Computed values

- wurtz-kesterite Li₂ZnSnSe₄: HSE06 hybrid DFT electronic contribution to the dielectric constant 5.19, RI 2.28, birefringence magnitude 0.055, sub-bandgap reflectance 0.152, electronic part of the polarisability (α_el) 27.7 Å³ per formula unit
- Ba₂BiTaO₆ [C2/m]: HSE06 hybrid DFT electronic contribution to the dielectric constant 4.82, RI 2.20, birefringence magnitude 0.016, sub-bandgap reflectance 0.140, electronic part of the polarisability (α_el) 21.1 Å³ per formula unit
- Na₂ZnS₂ [Ibam]: HSE06 hybrid DFT electronic contribution to the dielectric constant 3.87, RI 1.97, birefringence magnitude 0.149, sub-bandgap reflectance 0.106, electronic part of the polarisability (α_el) 12.2 Å³ per formula unit
- NaBa₂ReO₆ [Fm3̄m]: r2SCAN meta-GGA (remark: has imaginary modes) electronic contribution to the dielectric constant 4.07, RI 2.02, birefringence magnitude 0.000, sub-bandgap reflectance 0.114, electronic part of the polarisability (α_el) 17.2 Å³ per formula unit, wavenumber of the highest-lying longitudinal polar phonon 749 cm-1
- SrRuO₃ (SRO) [C222₁]: PBEsol+U (remark: has imaginary modes) electronic contribution to the dielectric constant 9.82, RI 3.13, birefringence magnitude 0.365, sub-bandgap reflectance 0.267, electronic part of the polarisability (α_el) 11.3 Å³ per formula unit, wavenumber of the highest-lying longitudinal polar phonon 708 cm-1
- ZnGe₂F₆ [C2/c]: r²SCAN and r²SCAN+rVV10 electronic contribution to the dielectric constant 2.39, ε_ionic 3.68, RI 1.55, birefringence magnitude 0.052, sub-bandgap reflectance 0.046, electronic part of the polarisability (α_el) 11.5 Å³ per formula unit
- CoSb2-type iridium pernitride: r2SCAN meta-GGA electronic contribution to the dielectric constant 16.4, ε_ionic 0.82, RI 4.05, birefringence magnitude 0.496, sub-bandgap reflectance 0.365, electronic part of the polarisability (α_el) 5.49 Å³ per formula unit
- Rb₂AgBr₃ [Pnma]: HSE06 hybrid DFT electronic contribution to the dielectric constant 2.92, RI 1.71, birefringence magnitude 0.030, sub-bandgap reflectance 0.068, electronic part of the polarisability (α_el) 18.9 Å³ per formula unit
- LaCoF₅ [C2/c]: r²SCAN+U and HSE06 electronic contribution to the dielectric constant 2.19, ε_ionic 5.41, RI 1.48, birefringence magnitude 0.024, sub-bandgap reflectance 0.037, electronic part of the polarisability (α_el) 7.77 Å³ per formula unit
- CuF₃ (copper(III) fluoride) [Im3̄]: HSE06 hybrid DFT electronic contribution to the dielectric constant 4.15, RI 2.04, birefringence magnitude 0.000, sub-bandgap reflectance 0.116, electronic part of the polarisability (α_el) 5.70 Å³ per formula unit
- 21R-silicon carbide: HSE06 hybrid DFT electronic contribution to the dielectric constant 6.45, RI 2.54, birefringence magnitude 0.028, sub-bandgap reflectance 0.189, electronic part of the polarisability (α_el) 3.18 Å³ per formula unit; vs experiment: SiC (21-layer polytype, R3m): size of the birefringence 0.0382 (doped, at 584 nm, interference fringes in a prism); SiC (phase not stated): electronic permittivity 6.7 (table mostly at 300 K), refractive index 2.68 (average)
- MgCd₃Te₄ [P4̄3m]: HSE06 hybrid DFT electronic contribution to the dielectric constant 6.43, RI 2.54, birefringence magnitude 0.000, sub-bandgap reflectance 0.189, electronic part of the polarisability (α_el) 42.2 Å³ per formula unit
- Zn₂GaAsO₆ [C2/c]: r2SCAN meta-GGA electronic contribution to the dielectric constant 3.94, ε_ionic 7.99, RI 1.98, birefringence magnitude 0.068, sub-bandgap reflectance 0.109, electronic part of the polarisability (α_el) 12.4 Å³ per formula unit
- YPSe₂S₂ [P1̄]: r²SCAN and r²SCAN+rVV10 electronic contribution to the dielectric constant 5.63, ε_ionic 4.93, RI 2.37, birefringence magnitude 0.292, sub-bandgap reflectance 0.166, electronic part of the polarisability (α_el) 21.6 Å³ per formula unit
- Sr₃AlSbO₇ [I4mm]: r2SCAN meta-GGA electronic contribution to the dielectric constant 3.62, ε_ionic 12.0, RI 1.90, birefringence magnitude 0.025, sub-bandgap reflectance 0.097, electronic part of the polarisability (α_el) 17.5 Å³ per formula unit
- MgNiPdF₆ [P4₂nm]: HSE06 hybrid DFT electronic contribution to the dielectric constant 2.46, RI 1.57, birefringence magnitude 0.043, sub-bandgap reflectance 0.049, electronic part of the polarisability (α_el) 8.44 Å³ per formula unit
- Zn₂Fe₃VO₈ [C2/m]: r²SCAN+U and HSE06 electronic contribution to the dielectric constant 4.82, ε_ionic 10.1, RI 2.20, birefringence magnitude 0.051, sub-bandgap reflectance 0.140, electronic part of the polarisability (α_el) 20.1 Å³ per formula unit
- TlPb₂Cl₅ [P2₁/c]: r²SCAN and r²SCAN+rVV10 electronic contribution to the dielectric constant 4.61, ε_ionic 22.2, RI 2.15, birefringence magnitude 0.034, sub-bandgap reflectance 0.133, electronic part of the polarisability (α_el) 28.3 Å³ per formula unit
- CuC₄N₂H₄Cl₂ [C2/m]: HSE06 hybrid DFT electronic contribution to the dielectric constant 3.41, RI 1.85, birefringence magnitude 0.213, sub-bandgap reflectance 0.088, electronic part of the polarisability (α_el) 15.5 Å³ per formula unit
- InTeBr [P2₁/c]: HSE06 hybrid DFT electronic contribution to the dielectric constant 5.60, RI 2.37, birefringence magnitude 0.371, sub-bandgap reflectance 0.165, electronic part of the polarisability (α_el) 15.1 Å³ per formula unit
- NaErTi₂O₆ [Pmc2₁]: r2SCAN meta-GGA electronic contribution to the dielectric constant 5.29
- CuAu-ordered InGaP2 [P-4m2]: r2SCAN meta-GGA electronic contribution to the dielectric constant 9.66, ε_ionic 2.62, RI 3.11, birefringence magnitude 0.014, sub-bandgap reflectance 0.263, electronic part of the polarisability (α_el) 16.2 Å³ per formula unit
- RbBSe3 [P21/c]: r²SCAN and r²SCAN+rVV10 electronic contribution to the dielectric constant 4.62, ε_ionic 2.78, RI 2.15, birefringence magnitude 0.439, sub-bandgap reflectance 0.133, electronic part of the polarisability (α_el) 17.3 Å³ per formula unit
- LuScO₃ (lutetium scandate) [P6₃/mmc]: HSE06 hybrid DFT electronic contribution to the dielectric constant 3.74, RI 1.93, birefringence magnitude 0.004, sub-bandgap reflectance 0.101, electronic part of the polarisability (α_el) 7.46 Å³ per formula unit